[r²SCAN+rVV10] Ir4Cd2B3 (Amm2): formation energy from the elements = -0.21 eV per atom
[DFT-PBEsol] Hf-Cu-In compound HfCu2In (Fm-3m, no. 225): single-crystal elastic constant C44 = 81.86 GPa, Poisson's ratio (Voigt–Reuss–Hill average) = 0.322, v_L (polycrystal) = 4.383 km s⁻¹, transverse acoustic velocity v_T in polycrystalline form = 2.247 km s⁻¹, Θ_D (elastic) = 299.2 K
[r²SCAN, of the electrons alone, at long wavelengths] Sb3S4Cl (P21): birefringence Δn = 0.943, n = 3.061
[DFT-PBE] BeO (P42/mnm), +2% biaxial strain in the (001) plane, other dimensions held: static dielectric constant ε_0 = 7.6; vs expt.: unstrained BeO (P63mc): static permittivity = 7.35 (293 K, dielectric measurement at 2 MHz)
[r²SCAN] as-grown Ge:Ga (Ga concentration 10^19.8 cm⁻³, growth at 900 °C): log₁₀(p/cm⁻³) = 19.80, solid solubility as log10(atoms/cm³) = 20.94, chemical potential excess over saturation = -0.798 eV
[DFT-r2SCAN] Sc-Rh-Cu-Zn compound ScRh2Cu5Zn2 (P4/mmm, no. 123): density ρ = 8.85 g/cm3, cohesion energy = 4.05 eV per atom, total DOS at the Fermi energy = 0.28 per eV per atom
[r²SCAN+D4] BiGeSBr3 (P3m1): DOS effective mass of electrons m_de = 0.84 m_e, minimum energy separation to the next conduction band for states near the CBM = 0.50 eV, lightest principal electron mass = 0.32 m_e, electron effective mass in the heaviest direction = 35.58 m_e, energy separation to the next conduction band at the CBM = 0.54 eV, density of states effective mass of holes m_dh = 5.76 m_e
[DFT-r2SCAN] CeY2O4Cl2 (I4/mmm, no. 139): density ρ = 5.31 g/cm3, signed distance to the hull of all other phases (positive above) = 18 meV atom⁻¹, cohesion energy = 6.42 eV per atom
[DD-r²SCANH] LiMg3(PO4)(P2O7) (Pnma, no. 62): calculated band gap = 10.05 eV
[DFT-r2SCAN] NaCl-type rubidium iodide: average volume per atom = 50.8 Å³/atom; vs expt.: volume = 49.47 Å³/atom (diffraction)
[r²SCAN+rVV10] RuTcBr2Cl4 (C2/m, no. 12): density ρ = 4.21 g/cm3, signed distance to the hull of all other phases (positive above) = 2 meV atom⁻¹, cohesion energy = 3.48 eV per atom
[G₀W₀@r²SCAN] potassium lithium beryllium fluoride (KLiBeF4) (P6_3, no. 173): calculated minimum direct gap minus fundamental gap from G0W0, excluding exciton binding = 0.08 eV